DFT results

zinc-blende BeSe (F-43m), geometry: r2SCAN; r²SCAN with independent particles and HSE06's gap, where absorption reaches 1 per μm (remark: by direct transitions alone, 1.91 eV above the indirect gap); calculated optical gap 5.40 eV [experimental value: band gap = 4.2 eV]
CdI2-type ZrSe₂, at the r2SCAN+rVV10 geometry; r²SCAN+rVV10 with independent particles and HSE06's gap, where absorption reaches 1 per μm (remark: by direct transitions alone, 0.89 eV above the indirect gap); calculated optical gap 1.86 eV [experimental value: band gap = 1.18 eV]